* MnTlFrF5 (space group Pmmm): r2SCAN+rVV10 largest atomic spin magnetic moment 3.403 μB
* Mg2CdZn2Se5 (space group P1), neutral Zn-on-Se antisite (next to 1 Cd and 3 Mg), 30-atom cell: r2SCAN largest atomic spin magnetic moment 0.284 μB
* trirutile V2WO6, +1.5% axial strain along [100] at fixed cross-section: HSE06 largest atomic spin magnetic moment 1.641 μB [experiment: unstrained V2WO6 (P42/mnm): ordered moment = 0.9 μB (for V, neutron powder diffraction)]
* RhRb2Cs2O4 (space group Cm): vdW-DF-cx largest atomic spin magnetic moment 1.491 μB, E_mix (ref. Cs4RhO4 and Rb4RhO4, both C2/m) 6.811 meV/atom
* Pt3Cr (space group P63/mmc), +−+− spin arrangement: OFR2 largest atomic spin magnetic moment 2.891 μB [experiment: Pt3Cr (Pm-3m): ordered moment = 2.22 μB (for Cr, 300 K, ordered alloy)]
* KNbO3 (potassium niobium oxide) (space group Amm2), Si at the O position (6-fold site), site fraction 1/18: AM05 (remark: doubtful: differences from other cells or methods may come from unequal k-meshes, smearings or other settings) largest atomic spin magnetic moment 0.443 μB
* CuFeSr2O4 (space group C2/m), superlattice, 2/2 stacking: PBEsol (remark: not the ground state) largest atomic spin magnetic moment 2.402 μB
* PtVSe4 (space group C2/m): HSE06 largest atomic spin magnetic moment 1.814 μB
* NdSBr (space group P4/nmm): revM06 largest atomic spin magnetic moment 3.206 μB
* V2YO6 (space group C2/m): PBEsol largest atomic spin magnetic moment 0.495 μB
* Ir3Fe (space group Pm-3m): PBEsol (remark: doubtful) largest atomic spin magnetic moment 0.753 μB
* Cr2MnAg2S6 (space group C2/m), (110) face, d_slab = 10.1 Å: HLE16 largest atomic spin magnetic moment 4.022 μB
* orthorhombic CuGeO3 (space group Pmma), sheet, 1 layer: rVV10+SOC (remark: not the ground state; doubtful) largest atomic spin magnetic moment 0.000 μB
* wurtzite ZnTe (space group P63mc), Sc substituting for Zn, 1 in 18: DSH (remark: doubtful: the k-mesh, or the interpolation on it, may be too coarse) largest atomic spin magnetic moment 0.033 μB
* Mn3VTe8, Cr at the Mn position in a sheet, site fraction 1/9: r2SCAN+rVV10 largest atomic spin magnetic moment 3.617 μB
* FeCs3S4 (space group I4/mmm): PBEsol (remark: not the ground state; doubtful: two programs disagree under PBEsol) largest atomic spin magnetic moment 2.756 μB
* Pb3HfTiMnO9 (space group P3m1): HSE06 largest atomic spin magnetic moment 2.904 μB
* Ga3Co2RuSc3 (space group P-62m): MS-B86bl (remark: doubtful) largest atomic spin magnetic moment 0.708 μB
* CaIrO3-type magnesium metagermanate, Ru at the Ge position, site fraction 1/6: HSE06 (remark: doubtful: differences from other cells or methods may come from unequal k-meshes, smearings or other settings) largest atomic spin magnetic moment 1.303 μB
* MnSnAgTe3, (001) thin film, ~9 Å thick, indexed on the ordered crystal's axes, outermost Te replaced by Se: HSE06 largest atomic spin magnetic moment 4.355 μB
* La2NiO4 (space group I4/mmm), +1.5% uniaxial strain along [001]: HSE06 (remark: not the ground state) largest atomic spin magnetic moment 1.718 μB [experiment: unstrained La2NiO4 (phase not stated): ordered moment = 1.68 μB (for Ni, neutron diffraction)]
* ludlamite (H8Fe3P2O12): TPSSh largest atomic spin magnetic moment 3.665 μB [experiment: ordered moment = 4.6 μB (for Fe, neutron diffraction)]
* AgNdSeTe (space group R-3m): PBEsol+SOC largest atomic spin magnetic moment 2.917 μB, largest orbital moment magnitude on any atom 2.060 μB
* monoclinic FeNbO4 (space group P2/c), -1% biaxial strain in the (001) plane: PBEsol largest atomic spin magnetic moment 3.961 μB, energy difference ΔE with respect to the unstrained lattice 2.281 meV/atom, mean in-plane stress (negative in compression) -3.142 GPa
* Sc8Mn3SnN2 (space group Amm2), on the lattice of Sc8SnGe3N2: HISS largest atomic spin magnetic moment 4.401 μB
* Tl2ReCl2Br4 (space group C2/m), (001) surface, 5.9 Å film: PBEsol (remark: not the ground state) largest atomic spin magnetic moment 1.864 μB